First-principles data

ScTe3 (space group Cmcm); r2SCAN+rVV10; electrons per atom (filled shells, Sc 3d) 1.8; band centre from the Fermi level (filled shells, Sc 3d) -2.07 eV; electrons per atom (filled shells, Te 5s) 1.9; band centre from the Fermi level (filled shells, Te 5s) -11.33 eV; electrons per atom (filled shells, Te 5p) 4.3; band centre from the Fermi level (filled shells, Te 5p) -3.02 eV
V2RuIr (space group P21/m); r²SCAN; shear modulus 103 GPa; Young's modulus 274 GPa; Poisson ratio 0.33; density 12.1 g/cm³; hydrostatic bulk modulus 264 GPa
Ta3MoFe2 (space group P4/mmm); r²SCAN; states at the Fermi level 0.66 per eV per atom
Mn3Ni (space group Pmmn); r2SCAN+SOC; orbital moments (spins along a, Ni) 0.034 μB; orbital moments (spins along b, Ni) 0.030 μB
Ra2MnF6 (space group P-3m1); r2SCAN+U; electron density of states mass 0.40 m_e; effective density of conduction states at 300 K 6.4e+18 per cm³; distance to the next conduction band of its spin 0.84 eV; hole mass 16 m_e; hole density of states mass 19 m_e; effective density of valence states at 300 K 2e+21 per cm³
SrPb5S6 (space group C2/m); r2SCAN+rVV10 shifted to the HSE06 gap; computed onset above band gap 0.21 eV; onset of direct absorption at 10 per μm 2.33 eV; direct absorption at 589 nm 5.3 per μm; efficiency of an ideal solar cell 0.5 μm thick by direct absorption 25.5 %
Au4Al (space group P213), neutral Al vacancy, Al-rich; r²SCAN; unrelaxed formation energy 1.90 eV
Ce4Pd10In21 (space group C2/m); r²SCAN; volume 21.5 Å³ per atom; vs experimental value: volume 21.08 Å³/atom (diffraction)
LaPa3N6 (space group P21/m); r²SCAN; electron density of states mass 1.5 m_e; effective density of conduction states at 300 K 4.4e+19 per cm³; distance to the next conduction band 0.58 eV; hole mass 1.3 m_e; hole density of states mass 2.4 m_e; effective density of valence states at 300 K 9.2e+19 per cm³
ordered CdTe0.75Se0.25 (space group R3m); r²SCAN (remark: signs depend on the cell's orientation); second-harmonic coefficient (d33) -83.2 pm/V; second-harmonic coefficient (d22) -46.6 pm/V; second-harmonic coefficient (d31) 26.8 pm/V
KIO4 (space group I41/a), K vacancy; r2SCAN with HSE06 band edges (remark: further charges may be stable); unpaired electrons (charge 0) 1; unpaired electrons (charge -1) 0.00
Mn6N (space group C2/m); r²SCAN; volume 13.2 Å³ per atom
C4H4N2OS (space group P21/c); r2SCAN+rVV10; nearest neighbours (H–N) 1.03 Å; nearest neighbours (C–H) 1.08 Å; nearest neighbours (C–O) 1.23 Å; nearest neighbours (C–N) 1.35 Å; nearest neighbours (C–S) 1.68 Å
TlSrNpBr6 (space group P-31c), 237Np Mössbauer spectrum; r²SCAN; isomer shift against NpAl2 (Np) 29 mm/s
Hg2ZnO3 (space group Cmc21); r2SCAN+SOC (remark: The undoped crystal's own electrons and holes change the coefficient by 10 μV/K or more up to 10²⁰ per cm³ at 300 K, up to 10²⁰ at 600 K and up to 10²¹ at 900 K, and the second set's often at heavier doping and lower temperature too. Those values, of which some even have their sign reversed, hang on the gap, and on giving electrons and holes the same relaxation time. r2SCAN usually makes a gap too narrow. HSE06 gives these bands a gap of 0.08 eV); undoped Seebeck coefficient (c, 300 K) -22 μV/K; undoped Seebeck coefficient (c, 600 K) -86 μV/K; undoped Seebeck coefficient (c, 900 K) -96 μV/K
3R-MoTe2, N_{Te}, Wyckoff position 3a (0, 0, 0.25); r2SCAN+rVV10 with HSE06 band edges; transition level above valence band (0/-1) 0.28 eV; transition level below conduction band (0/-1) 0.97 eV